Calculated properties

B<sub>2</sub>CaO<sub>4</sub> (No. 60) was studied in r²SCAN, where its bulk modulus B<sub>0</sub> equals 84 GPa.
Within PET-OMAD-S (machine-learned potential), CsN<sub>3</sub> (No. 166) is found to have a bulk modulus B<sub>0</sub> of 14 GPa. In experiments on CsN3 (I4/mcm), the bulk modulus is 18 GPa (powder, 295 K, synchrotron XRD in a diamond anvil cell).
Within HSE, AlEuGe<sub>2</sub>In (No. 156) is found to have a bulk modulus B<sub>0</sub> of 53 GPa.
Within PET-MAD-S 1.6 (machine-learned potential), Au2CdSiSeTe3 (P1) is found to have a bulk modulus B<sub>0</sub> of 18 GPa.
BaPbS2 (P21/c) was studied in r2SCAN+rVV10, where its bulk modulus B<sub>0</sub> equals 34 GPa.
Ba3STeSe (P2/c, No. 13) (2 + 2 superlattice) was studied in PET-OMAD-S (machine-learned potential), where its bulk modulus B<sub>0</sub> equals 37 GPa.
Within r2SCAN+U, BaCuO<sub>2</sub> (No. 152) is found to have a bulk modulus B<sub>0</sub> of 88 GPa. In the lab, BaCuO2 (Im-3m) shows a bulk modulus of 114 GPa.
Within r²SCAN, AuPt<sub>2</sub> (No. 164) is found to have a bulk modulus B<sub>0</sub> of 229 GPa.
Within r²SCAN, ScHfIr2 (P4/mmm) is found to have a bulk modulus B<sub>0</sub> of 186 GPa.
Cl<sub>6</sub>Cs<sub>2</sub>CuSb (No. 225) was studied in r2SCAN+U+rVV10, where its bulk modulus B<sub>0</sub> equals 36 GPa.
Within MACE-MPA-0 (machine-learned potential), CaCu<sub>2</sub>O<sub>3</sub> (No. 65) is found to have a bulk modulus B<sub>0</sub> of 102 GPa.
C9H10Br3NO (P-1) was studied in r2SCAN+rVV10, where its bulk modulus B<sub>0</sub> equals 14 GPa.
Within r2SCAN+rVV10, B<sub>2</sub>S<sub>4</sub>W (No. 160) is found to have a bulk modulus B<sub>0</sub> of 60 GPa.
Within r²SCAN, NbV2P (Cmcm) is found to have a bulk modulus B<sub>0</sub> of 214 GPa.
Ce<sub>5</sub>IrLaSe<sub>2</sub> (No. 38) was studied in MACE-MPA-0 (machine-learned potential), where its bulk modulus B<sub>0</sub> equals 50 GPa.
Within r²SCAN, CaGe<sub>2</sub>Pd<sub>5</sub>Sr (No. 123) is found to have a bulk modulus B<sub>0</sub> of 92 GPa.
Sc3Ag2Al7 (R-3m) was studied in r²SCAN, where its bulk modulus B<sub>0</sub> equals 98 GPa.
Within SevenNet-0 (machine-learned potential), CoFe<sub>6</sub>Pt<sub>2</sub>Rh (No. 99) is found to have a bulk modulus B<sub>0</sub> of 55 GPa.
ordered Zn<sub>0.5</sub>Cd<sub>0.5</sub>SnSb<sub>2</sub> (No. 82) was studied in MACE-MPA-0 (machine-learned potential), where its bulk modulus B<sub>0</sub> equals 42 GPa.
Within r²SCAN, Ba<sub>2</sub>Cu<sub>2</sub>F<sub>12</sub>Rh (No. 2) is found to have a bulk modulus B<sub>0</sub> of 64 GPa.
Within r²SCAN, C<sub>2</sub>PSbZr<sub>4</sub> (No. 187) is found to have a bulk modulus B<sub>0</sub> of 157 GPa.
Within optPBE-vdW, AlTi<sub>2</sub>W (No. 123) is found to have a bulk modulus B<sub>0</sub> of 142 GPa.
Within r²SCAN, IrSiTa (No. 62) is found to have a bulk modulus B<sub>0</sub> of 279 GPa.
CaZn2N2 (P-3m1) was studied in r²SCAN, where its bulk modulus B<sub>0</sub> equals 135 GPa.